We ran DFT (r2SCAN) on Ru3PdAl4 (Pmmm) and found that its lattice parameter a is 3.034 angstrom, its lattice constant b is 4.194 angstrom and its c-axis lattice parameter is 8.429 angstrom.

When dinickel boride (Fm-3m, no. 225) is calculated with DFT (r2SCAN), the lattice parameter a is 4.816 angstrom, the mass density is 7.622 g/cc, the nearest-neighbor distance averaged over all atoms is 2.085 angstrom and the shortest interatomic distance d_min is 2.085 angstrom. As measured, Ni2B (I4/mcm) has a density of 7.9 g/cm³ (298 K).

When VZr2Hf2Se10 (C2/m, no. 12) is calculated with r2SCAN+D3(BJ), the lattice parameter a is 32.00 angstrom, the lattice constant b is 3.732 angstrom, the c-axis lattice parameter is 6.088 angstrom, the mass density is 6.303 g/cc, the nearest-neighbor distance averaged over all atoms is 2.615 angstrom and the angle between the a and c axes of the conventional cell is 90.16 °.

We ran optB88-vdW on Hg3Bi2S2Cl8 (C2/m, no. 12) and found that its lattice parameter a is 13.132 angstrom, its lattice constant b is 7.468 angstrom, its c-axis lattice parameter is 9.363 angstrom and its ∠(a, c) is 117.27 °. In experiments on it, a = 12.938, b = 7.383, c = 9.261 Å (on the paper's own axes).